| compound | space group | case | theory | remark | highest phonon wavenumber at q = 0 (without LO–TO splitting) [cm⁻¹] | measured |
|---|---|---|---|---|---|---|
| SrCa₃Te₄ | Cmmm, #65 | - | r2SCAN+rVV10 | without LO-TO splitting | 213 | - |
| K2NiF4-type dicalcium silicate | - | [110] axis strained uniaxially by +1.6% | r²SCAN | without LO-TO splitting | 723 | - |
| Lu₂CdO₄ | Fd3̄m, #227 | - | r2SCAN0 | without LO-TO splitting | 612 | - |
| Rb₂ZnCl₄ (rubidium tetrachlorozincate) | I4/mmm, #139 | - | PET-OMat-S (machine-learned potential) | without LO-TO splitting | 207 | - |
| VCu₃ | P6₃/mmc, #194 | - | GGA-PBEsol | not the ground state; without LO-TO splitting | 276 | - |
| Ca3SnH2 | Cmcm | - | r²SCAN | without LO-TO splitting | 1124 | - |
| Cd₃Zn₄O₇ | R3m, #160 | - | SevenNet-l3i5 (machine-learned potential) | without LO-TO splitting | 541 | - |
| β-zinc pyrophosphate | - | - | r²SCAN | without LO-TO splitting | 1120 | - |
| Zr2SSeTe2 | P3m1 | -0.8% uniaxial strain along [11-20] | r2SCAN+D3(BJ) | without LO-TO splitting | 313 | - |
| AgGa2Ge | P4/mmm | - | r²SCAN | doubtful: it relaxed to a cell whose proportions differ from the given one's by over 8%; without LO-TO splitting | 139 | - |
| Cs₂LiMnH₆ | P3̄m1, #164 | - | PET-OMat-S (machine-learned potential) | without LO-TO splitting | 1537 | - |
| CaSb₂SnO₆ | R3, #146 | - | MACE-MPA-0 (machine-learned potential) | without LO-TO splitting | 641 | - |
| HgZn₄SSe₄ | I4̄m2, #119 | - | PET-OMAD-S+D3(BJ) (machine-learned potential) | without LO-TO splitting | 301 | - |
| HfS₃ (hafnium trisulfide) | P2₁/m, #11 | [100] axis strained uniaxially by +2% | PET-OMat-S+D3(BJ) (machine-learned potential) | without LO-TO splitting | 516 | unstrained HfS3 (ZrSe3 type, P21/m): highest zone-centre phonon 525 cm⁻¹ (Bu mode, S-S pair stretch, infrared transmission) |
| Cu₂MgSiTe₄ | I4̄2m, #121 | - | r2SCAN+rVV10 | without LO-TO splitting | 358 | - |
| θ-alumina | - | biaxial ε∥ = +1%, (001) plane | r²SCAN | without LO-TO splitting | 838 | unstrained Al2O3 (corundum, R-3c): highest zone-centre phonon 751 cm⁻¹ (ceramic, Raman backscattering) |
| Ca₂FeO₃ | Immm, #71 | same cell size and shape as Sr₂FeO₃ | HSE | doubtful; without LO-TO splitting | 558 | - |
| α-Cs2MoO4 | Pnma | - | r²SCAN | without LO-TO splitting | 907 | - |
| NaRhSSe | R3m, #160 | - | PET-OMAD-S (machine-learned potential) | without LO-TO splitting | 316 | - |
| Ba₅Ho₈Mn₄O₂₁ | I4/m, #87 | - | r2SCAN+U | without LO-TO splitting | 610 | - |
| half-Heusler ErNiSb | - | - | r²SCAN | without LO-TO splitting | 180 | - |
| alpha-arsenic telluride | C2/m, #12 | biaxial ε∥ = +1%, (001) plane | HSE06+D3 | without LO-TO splitting | 213 | unstrained As2Te3 (alpha, monoclinic, C2/m): highest zone-centre phonon 200 cm⁻¹ (powder, 300 K, Raman spectroscopy) |
| RbPrO₂ | R3̄m, #166 | - | r2SCANh | without LO-TO splitting | 445 | - |
| Ca₄SnTe₅ | I4/mmm, #139 | - | GGA-PBEsol | without LO-TO splitting | 185 | - |
| orthorhombic bismuth trifluoride | - | - | r²SCAN | without LO-TO splitting | 460 | - |
| AgGeS₂ | Pmn2₁, #31 | - | r²SCAN | has imaginary modes; without LO-TO splitting | 381 | - |
| Ba₂Cu₂O₃ | C2/m, #12 | - | r²SCAN | without LO-TO splitting | 765 | - |
| GeSe | R-3m | - | r2SCAN+rVV10 | without LO-TO splitting | 259 | GeSe (gamma, hexagonal layered, P63mc): highest zone-centre phonon 269 cm⁻¹ (Raman spectroscopy) |
| IrPtAl2 | Fm-3m | - | MACE-MPA-0 (machine-learned potential) | without LO-TO splitting | 283 | - |
| Sn₂GeSi | P6̄m2, #187 | - | HSE | without LO-TO splitting | 442 | - |
| Cu2RhF6 | Pnnm | - | r²SCAN | without LO-TO splitting | 503 | - |
| TiSi2O6 | C2/c | - | r²SCAN | without LO-TO splitting | 1133 | - |